With optB86b-vdW, we obtain for CuAu₇(SeO₃)₈ (P1̄, #2) a mean atomic volume of 15.5 Å³/atom.

With DFT (LDA), we obtain for MgYCu₄ (F4̄3m, #216) a mean atomic volume of 14.4 Å³/atom.

Calculations on CoSnGe (F4̄3m, #216) with LAK yield a mean atomic volume of 17.8 Å³/atom.

Calculations on V₇Mo₂ (C2/m, #12) (biaxially strained by +1.5% in the (100) plane) with DFT-r2SCAN yield a mean atomic volume of 14.0 Å³/atom.

With DFT-r2SCAN, we obtain for Sr₂PdPt₂ (Immm, #71) a mean atomic volume of 23.1 Å³/atom.

In the lab, BaAl2Te4 (P4/nbm) shows a volume of 34.77 Å³/atom (diffraction). Calculations on BaAl₂Te₄ (P4/nbm, #125) with DFT-r2SCAN yield a mean atomic volume of 36.0 Å³/atom.

With PET-MAD-S 1.6 (machine-learned potential), we obtain for CuAl₃ (P2₁/m, #11) a mean atomic volume of 14.6 Å³/atom.

With DFT-r2SCAN, we obtain for CsRbOsO₄ (I4̄, #82) (I4̄ atomic arrangement with 100% mixed pairs) a mean atomic volume of 26.8 Å³/atom.

With DFT-r2SCAN, we obtain for Sc₃WN (Pm3̄m, #221) a mean atomic volume of 16.8 Å³/atom.

Calculations on TiPd₂ (I4/mmm, #139) (uniaxial strain ∥ [100]: +3%) with DFT-r2SCAN yield a mean atomic volume of 15.2 Å³/atom.

Calculations on AgAuGeO2 (C2/c) with DFT-PBEsol yield a mean atomic volume of 15.4 Å³/atom.

Calculations on HfMnIr₂ (Fm3̄m, #225) with OFR2 yield a mean atomic volume of 15.5 Å³/atom.